Computed values

Cl1 Fe1 O5 Te2 (P2$_{1}$/c, monoclinic) was studied in r²SCAN+U+rVV10, where its Weiss constant θ equals -79 K.

the magnesium manganese gold oxide MgMnAu$_{2}$O$_{6}$ (C2/c, monoclinic) was studied in r²SCAN+U, where its Weiss constant θ equals -21 K.

Sc$_{5}$Al$_{4}$ intermetallic (P6$_{3}$/mcm, hexagonal) was studied in r²SCAN, where its Weiss constant θ equals 18 K.

Experiment gives CrBr2 (C2/m) a Curie-Weiss temperature of -173 K (with the field in the plane of the layers, from the magnetic susceptibility, on a single crystal). Within r²SCAN+U+rVV10, chromium dibromide (C2/m, monoclinic) is found to have a Weiss constant θ of -59 K.

Within r²SCAN, BiAlIrO6 (P-31c) is found to have a Weiss constant θ of -514 K.

Within r²SCAN+U, the sodium magnesium nickel fluoride Na$_{2}$MgNiF$_{6}$ (P2$_{1}$/c, monoclinic) is found to have a Weiss constant θ of -0.75 K.

the chromium vanadium molybdenum oxide Cr$_{2}$VMoO$_{6}$ (R3, rhombohedral) was studied in r²SCAN, where its Weiss constant θ equals -419 K.

Within r²SCAN, SrMnIrO6 (P312) is found to have a Weiss constant θ of -607 K and a lowest magnon velocity of 9.8 km/s.

Within r²SCAN+U, the magnesium zinc vanadium oxide MgZn$_{2}$V$_{3}$O$_{8}$ (C2/m, monoclinic) is found to have a Weiss constant θ of -39 K.

Within r²SCAN, the silver zinc fluoride AgZn$_{3}$F$_{8}$ (Cm, monoclinic) is found to have a Weiss constant θ of 3.7 K.

the barium manganese tin oxide Ba$_{2}$MnSnO$_{6}$ (Fm$\bar{3}$m, cubic) was studied in r²SCAN+U, where its Weiss constant θ equals -46 K.

Within r²SCAN+U, F4 Fe3 O2 (Cmmm, orthorhombic) is found to have a Weiss constant θ of -626 K.

KPbCoCl5 (C2/c) was studied in r²SCAN+U+rVV10, where its Weiss constant θ equals -2.7 K.

As measured, Fe3 H6 Na1 O14 S2 (jarosite, R-3m) has a Curie-Weiss temperature of -825 K (DC magnetic susceptibility). Fe3 H6 Na1 O14 S2 (C2, monoclinic) was studied in r²SCAN+U, where its Weiss constant θ equals -443 K.

Within r²SCAN+U, Ni2 O6 Sr1 Te1 (R3, rhombohedral) is found to have a Weiss constant θ of -26 K.

Ni3(PO4)2 (Cmce) was studied in r²SCAN+U, where its Weiss constant θ equals -5.2 K.